Mo2O4(P2O7) (Pnma) by r2SCAN -> volume per atom 14.2 Å³/atom; vs measured: volume = 13.79 Å³/atom (diffraction)